First-principles data

We ran DFT-PBEsol on tetragonal Al<sub>2</sub>Te<sub>3</sub> (I4<sub>1</sub>md) and found that its volume is 34.7 Å³/atom.

When monoclinic C<sub>20</sub>H<sub>14</sub>S<sub>2</sub> (P2<sub>1</sub>/c) is calculated with r2SCAN+rVV10, the volume is 9.7 Å³/atom. Measurements on it find a volume of 10.11 Å³/atom (93 K, diffraction).

When Cs2CeCo2O6 (R-3m) is calculated with r2SCAN+U, the volume is 19.1 Å³/atom.

When rhombohedral MgCd<sub>2</sub>Zn<sub>4</sub>O<sub>7</sub> (R3m) is calculated with MACE-MPA-0 (machine-learned potential), the volume is 13.6 Å³/atom.

When tetragonal Fe<sub>5</sub>Ir<sub>3</sub> (P4/mmm) is calculated with DFT-r2SCAN, the volume is 13.0 Å³/atom.

We ran DFT-PBEsol on wurtzite GaN (P63mc) and found that its volume is 11.4 Å³/atom. In experiments on it, the volume is 11.52 Å³/atom (diffraction).

We ran PET-OMat-S+D3(BJ) (machine-learned potential) on cubic Ar (Fm-3m) (at 4.5 gigapascals) and found that its volume is 29.4 Å³/atom.

We ran r2SCAN+rVV10 on BaSr3Zn4Sn19 (R3m) and found that its volume is 30.5 Å³/atom.

We ran DFT-r2SCAN on hexagonal Ta<sub>5</sub>Al<sub>4</sub> (P6<sub>3</sub>/mcm) and found that its volume is 16.7 Å³/atom.

When triclinic Li<sub>3</sub>Ca<sub>8</sub>Co<sub>5</sub>Si<sub>8</sub>O<sub>32</sub> (P-1) is calculated with DFT-r2SCAN, the volume is 11.9 Å³/atom.

We ran DFT-r2SCAN on hexagonal AuNi<sub>2</sub>Sn<sub>3</sub> (P6<sub>3</sub>/mmc) and found that its volume is 18.7 Å³/atom.

When Hg2Cd3S4Se (R3m) (+3% biaxial strain in the (0001) plane) is calculated with DFT-HSE06, the volume is 27.3 Å³/atom.

We ran DFT-r2SCAN on monoclinic BaSr<sub>5</sub>Ga<sub>4</sub> (C2/m) and found that its volume is 36.0 Å³/atom.

When monoclinic BaCoF<sub>5</sub> (C2/m) is calculated with r2SCAN+U, the volume is 13.8 Å³/atom.

We ran DFT-r2SCAN on cubic Y<sub>12</sub>Fe<sub>6</sub>In (Im-3) and found that its volume is 25.1 Å³/atom.

We ran mBEEF on cubic Cd<sub>6</sub>ZrO<sub>8</sub> (Fm-3m) (at 2 gigapascals) and found that its volume is 14.0 Å³/atom.

We ran CHGNet 0.3.0 (machine-learned potential) on rutile MgF<sub>2</sub> (P4<sub>2</sub>/mnm) (ε<sub>biax</sub> = +1% in the (110) plane) and found that its volume is 11.5 Å³/atom. When unstrained MgF2 (P42/mnm) is measured, the volume is 10.87 Å³/atom (diffraction).

When orthorhombic Sc<sub>3</sub>CuC<sub>4</sub> (Immm) is calculated with DFT-r2SCAN, the volume is 11.5 Å³/atom.

We ran r2SCAN+U on cubic Co<sub>3</sub>Rh<sub>4</sub>O<sub>12</sub> (Im-3) and found that its volume is 10.4 Å³/atom.

We ran DFT-PBEsol on δ-Ni<sub>2</sub>Al<sub>3</sub> and found that its volume is 13.5 Å³/atom.

We ran DFT-r2SCAN on cubic Fe<sub>2</sub>NbSi (Fm-3m) and found that its volume is 12.5 Å³/atom.

We ran mBEEF on tetragonal ZrNbCoSi<sub>2</sub> (I-4m2) and found that its volume is 15.7 Å³/atom.

When BaZnTe2O7 (Ama2) (-1% biaxial strain in the (001) plane) is calculated with r2SCAN+D3(BJ)+SOC, the volume is 13.8 Å³/atom. In experiments on unstrained BaZnTe2O7 (Ama2), the volume is 14.12 Å³/atom (296 K, diffraction).

When HfTaIr (Pmmn) is calculated with DFT-r2SCAN, the volume is 18.1 Å³/atom.

When monoclinic In<sub>2</sub>AlP<sub>2</sub>Sb (Cm) is calculated with DFT-PBEsol, the volume is 26.2 Å³/atom.

When orthorhombic ZnCoS<sub>2</sub> (Pmc2<sub>1</sub>) is calculated with DFT-r2SCAN, the volume is 18.9 Å³/atom.

We ran DFT-r2SCAN on tetragonal Sr<sub>4</sub>Sn<sub>3</sub>O<sub>10</sub> (I4/mmm) and found that its volume is 14.0 Å³/atom.

When orthorhombic GaAl<sub>2</sub>N<sub>3</sub> (Immm) is calculated with MACE-MPA-0 (machine-learned potential), the volume is 8.8 Å³/atom.

When tetragonal YScS<sub>2</sub> (P4/mmm) is calculated with PET-OMAD-S (machine-learned potential), the volume is 18.9 Å³/atom.

When Ba2Ga2O5 (Pbca) is calculated with DFT-r2SCAN, the volume is 15.9 Å³/atom.

We ran DFT-r2SCAN on rhombohedral Ca<sub>2</sub>RhZn<sub>6</sub> (R-3m) and found that its volume is 17.7 Å³/atom.

We ran optB88-vdW on trigonal CsLuZnF<sub>6</sub> (P312) and found that its volume is 19.1 Å³/atom.